| Formula | Space group | Case | Functional | Remark | Result | lab value |
|---|---|---|---|---|---|---|
| V5FeRu6 | Cmmm | - | DFT (r2SCAN) | - | average Bader volume of V 9.2 Å³; average Bader volume of Fe 10.4 Å³; average Bader volume of Ru 17.3 Å³ | - |
| Ba5Ta4O15 | P-3m1 | - | DFT (PBEsol) | - | atomic volume 14.1 Å3/atom | volume = 14.23 Å³/atom (diffraction) |
| ZrRh4Al5 | P4/mmm | - | DFT (r2SCAN) | - | CIELAB lightness 76; CIE a* 2; b* 5; CIELAB chroma C* 6 | - |
| MgPd2Au | P4/mmm | - | DFT (r2SCAN) | - | spectral reflectance R(λ) at 450 nm 58 %; spectral reflectance R(λ) at 550 nm 58 %; spectral reflectance R(λ) at 633 nm 60 %; spectral reflectance R(λ) at 650 nm 59 % | - |
| melt-quenched amorphous aluminum silicon oxynitride (Al0.74Si0.26O0.765N0.577) | - | - | r²SCAN+rVV10 | a learned potential made the glass | vibrational specific heat (harmonic, T = 500 K) 0.995 J/(g K); vibrational specific heat (harmonic, T = 600 K) 1.06 J/(g K) | - |
| Tl2TiS4 | Pbca | - | DFT (r2SCAN) | - | atomic volume 24.8 Å3/atom | - |
| Ba2Ta5O9 | P4/mmm | - | DFT (r2SCAN) | - | spectral reflectance R(λ) at 450 nm 25 %; spectral reflectance R(λ) at 550 nm 28 %; spectral reflectance R(λ) at 633 nm 33 %; spectral reflectance R(λ) at 650 nm 34 % | - |
| NiAuGa | C2/m | - | DFT (r2SCAN) | - | atomic volume 14.5 Å3/atom | - |
| Cu6Sn5 | C2/c | dilute Sr solute | DFT (r2SCAN) | it replaces Sn | ΔH_sol at saturation 1.79 eV; ΔV 12.3 Å³ per solute atom | - |
| NbO2 (niobium dioxide) | P21/c | electrons | r²SCAN + spin-orbit coupling | The undoped crystal's own electrons and holes change the coefficient by 10 μV/K or more up to 10¹⁹ per cm³ at 600 K and up to 10²⁰ at 900 K, and the second set's often at heavier doping and lower temperature too. Those values hang on the gap, and on giving electrons and holes the same relaxation time. r2SCAN usually makes a gap too narrow. HSE06 gives these bands a gap of 1.16 eV | thermoelectric power (TEP) at 300 K with doping of 1e+18 per cubic centimetre -529 uV/K; thermoelectric power (TEP) at 300 K with doping of 1e+19 per cubic centimetre -336 uV/K; thermoelectric power (TEP) at 300 K with doping of 1e+20 per cubic centimetre -164 uV/K; thermoelectric power (TEP) at 300 K with doping of 1e+21 per cubic centimetre -56 uV/K | - |
| B20 cobalt monogermanide | P213 | - | DFT (r2SCAN) | - | zz component of the Co electric-field-gradient tensor in its principal axis system -1.98 ×10²¹ V/m²; asymmetry parameter η of the Co EFG tensor 0.71; Co quadrupolar coupling constant CQ (absolute value) 20.1 MHz; highest pure quadrupole resonance frequency of cobalt 4.08 MHz; zz component of the Ge electric-field-gradient tensor in its principal axis system -7.91 ×10²¹ V/m²; asymmetry parameter η of the Ge EFG tensor 0.03 | - |
| NaCaAlF6 | P321 | holes | r²SCAN + spin-orbit coupling | The holes are so heavy that they may hop rather than move in bands, which the calculation assumes | maximum power factor divided by relaxation time at 300 K 2.3 ×10¹⁰ W/(m K² s); maximum power factor divided by relaxation time at 600 K 2.4 ×10¹⁰ W/(m K² s); maximum power factor divided by relaxation time at 900 K 2.6 ×10¹⁰ W/(m K² s) | - |